r²SCAN predicts that CsRbK4O3 [#107] has a volume of 22.6 Å³/atom. r²SCAN predicts that Mg2Ni2GeSi [#129] has a volume of 15.2 Å³/atom. PBEsol gives NdRe6Si2 [#139] a volume of 16.1 Å³/atom. optB86b-vdW gives NaZnP [#62] a volume of 17.6 Å³/atom. r²SCAN gives diyttrium trisulfate (Y2(SO4)3) [#60] a volume of 16.3 Å³/atom. As measured, it has a volume of 15.91 Å³/atom (diffraction). r²SCAN gives MgAuAl [#216] a volume of 19.8 Å³/atom. r2SCAN+U predicts that rhombohedral perovskite lanthanum orthochromite has a volume of 11.8 Å³/atom. In the lab, it shows a volume of 11.79 Å³/atom (diffraction). PET-OMAD-S (machine-learned potential) gives TiCu2Ga [#225] a volume of 13.1 Å³/atom. HSE06 predicts that zinc blende magnesium telluride has a volume of 33.8 Å³/atom. Measurements on MgTe (P63mc) find a volume of 33.00 Å³/atom (diffraction). PBEsol gives Ti2RuAl [#123] a volume of 14.9 Å³/atom. PBEsol predicts that CaZn2O3 [#139] has a volume of 11.1 Å³/atom. r2SCAN+rVV10 predicts that Ca4BiBr5 [#10] has a volume of 32.4 Å³/atom. PBEsol predicts that MoV4Si3 [I4/mcm] has a volume of 13.0 Å³/atom. PBE predicts that AlB2-type chromium diboride has a volume of 7.7 Å³/atom. Experimentally, it has a volume of 7.82 Å³/atom (diffraction). r²SCAN predicts that Ni7PdZn8 [#123] (NM calculation) has a volume of 11.9 Å³/atom. r²SCAN gives NbMo2O6 [P42/mnm] a volume of 11.5 Å³/atom.